cubic Laves phase Co2Zr (-1.6% [001] uniaxial strain) was studied in PBEsol+DMFT, where its electronic specific heat coefficient Cel/T equals 13.212 mJ/(mol K²).
cubic SnLiCo2 (Fm-3m, #225) (with the lattice vectors of Co2FeSn) was studied in PBEsol+DMFT, where its electronic specific heat coefficient Cel/T equals 8.360 mJ/(mol K²).
Within PBEsol+DMFT, cubic perovskite BaMoO3 (Pm-3m) is found to have an electronic specific heat coefficient Cel/T of 8.530 mJ/(mol K²).
monoclinic Sb2NiCS2 (Cm, #8) was studied in PBEsol+DMFT, where its electronic specific heat coefficient Cel/T equals 9.816 mJ/(mol K²).
cubic Ir7Fe (Fm-3m, #225) was studied in PBEsol+DMFT (remark: not the ground state), where its electronic specific heat coefficient Cel/T equals 30.168 mJ/(mol K²).
tetragonal Ru2CsP2 (I4/mmm, #139) was studied in PBEsol+DMFT, where its electronic specific heat coefficient Cel/T equals 5.980 mJ/(mol K²).
Within PBEsol+DMFT, hexagonal MoP is found to have an electronic specific heat coefficient Cel/T of 2.006 mJ/(mol K²). Measurements on it find a Sommerfeld coefficient of 2.38 mJ/(mol K²) (from the heat capacity, on a single crystal).
monoclinic MoSnSe4 (Cm, #8) was studied in PBEsol+DMFT, where its electronic specific heat coefficient Cel/T equals 6.900 mJ/(mol K²).
the tetragonal TlCo2Se2 (101) surface (I4/mmm, #139) (slab thickness = 7.3 Å) was studied in PBEsol+DMFT, where its electronic specific heat coefficient Cel/T equals 21.945 mJ/(mol K²).
Ni5Ag4 (I4/m) was studied in PBEsol+DMFT, where its electronic specific heat coefficient Cel/T equals 105.39 mJ/(mol K²).
Within PBEsol+DMFT, trigonal VMoTe4 (P-3m1, #164) (-1% (0001) biaxial strain) is found to have an electronic specific heat coefficient Cel/T of 19.458 mJ/(mol K²).
Within PBEsol+DMFT, RuPd (P-3m1) is found to have an electronic specific heat coefficient Cel/T of 5.238 mJ/(mol K²).